{"formula": "ε-FeSi", "sg": "P213", "case": "at 4 GPa", "xc": "PBE0", "remark": "doubtful", "calculated smallest direct gap [eV]": 1.851, "observed": "FeSi (cubic FeSi (B20), P213) at ambient pressure: smallest direct gap = 0.07 eV (single crystal, 7 K, spectroscopic ellipsometry)"}